r2SCAN+D3 run on CaOsCdH6 in F-43m, cubic finished: net magnetic moment μ = 0.00 μ_B/atom
r²SCAN run on BaPd2Cd3 in P6/mmm, hexagonal finished: net magnetic moment μ = 0.00 μ_B/atom
r2SCAN+rVV10 run on Pb5O4S in P2_1/m, monoclinic finished: net magnetic moment μ = 0.00 μ_B/atom
r²SCAN run on VMo2P3 in P-6m2 finished: net magnetic moment μ = 0.00 μ_B/atom
HSEsol run on Rb2PtBrCl3 in Amm2, orthorhombic finished: net magnetic moment μ = 0.00 μ_B/atom
r2SCAN+rVV10 run on CsIn4Bi3 in P4/mmm, tetragonal finished: net magnetic moment μ = 0.00 μ_B/atom
r²SCAN run on CsAu in F-43m, cubic finished: net magnetic moment μ = 0.00 μ_B/atom
r²SCAN run on NaGeCl3 in R3c, rhombohedral finished: net magnetic moment μ = 0.00 μ_B/atom
r²SCAN run on MAB phase Mo2AlB2 finished: net magnetic moment μ = 0.00 μ_B/atom
r²SCAN run on CrCl3 in R-3c finished: net magnetic moment μ = 0.75 μ_B/atom [measured: CrCl3 (rhombohedral low-temperature phase, R-3): saturation moment per atom 0.75 μB (in a saturating field, 2 K, magnetization)]
r²SCAN run on BiNbSiO6 in P312, trigonal finished: net magnetic moment μ = 0.00 μ_B/atom
r²SCAN run on LaTcGe in P4/nmm, tetragonal finished: net magnetic moment μ = 0.00 μ_B/atom